DFT results

[DFT (LDA)] Tl (P63/mmc): incompressibility = 44 GPa [experimental value: bulk modulus 35.9 GPa (298 K, isothermal)]
[rVV10] HfTe8TiZr2 (P2/m): incompressibility = 31 GPa
[DFT-PBEsol] CsF4O2OsRb (Cm): incompressibility = 22 GPa
[r2SCAN+rVV10] Ba2SnTe3 (P-3m1): incompressibility = 36 GPa
[PET-OMat-S (machine-learned potential)] GaNi2V (P4/mmm): incompressibility = 174 GPa
[DFT-r2SCAN] Co2YZn5 (Immm): incompressibility = 89 GPa
[r2SCAN+U] Au2CdO4 (I4_1/amd): incompressibility = 56 GPa
[r2SCAN+rVV10] As3CsRh4Zn (P4/mmm): incompressibility = 73 GPa
[PET-MAD-S 1.6 (machine-learned potential)] AgCd2GaTe4 (Pm): incompressibility = 39 GPa
[DFT-r2SCAN] Bi6NiRh2 (P2_1/c): incompressibility = 86 GPa
[r2SCAN+U] GaV3O6 (Ia-3): incompressibility = 214 GPa
[DFT-r2SCAN] Ni5PtSc6 (Cmmm): incompressibility = 122 GPa
[BEEF-vdW] Cd5HgS4Te2 (P3m1): incompressibility = 41 GPa
[DFT-PBEsol] Ag2AsS3 (Imm2): incompressibility = 58 GPa
[DFT-r2SCAN] AsCHfTi (P-3m1): incompressibility = 179 GPa
[r2SCAN+rVV10] Sr4GeP4 (P42/nmc): incompressibility = 52 GPa
[r2SCAN+U] MoO4Sc (Pbcn): incompressibility = 184 GPa
[r2SCAN+D4] Nb3Se8W (Cm): incompressibility = 43 GPa
[DFT-r2SCAN] CaO11Ti5 (Pnma): incompressibility = 178 GPa
[DFT-PBEsol] KNbO3 (P21/c): incompressibility = 43 GPa [experimental value: KNbO3 (Amm2): bulk modulus 142 GPa (high-pressure X-ray diffraction)]
[DFT-r2SCAN] ZrIrCuAl (F-43m): incompressibility = 178 GPa
[r2SCAN+U] NiO7P2Sr (P2_1/c): incompressibility = 72 GPa
[r2SCAN+U] 1:2 ordered perovskite Ba3CoNb2O9: incompressibility = 147 GPa
[DFT-r2SCAN] AgAuCu4 (F-43m): incompressibility = 143 GPa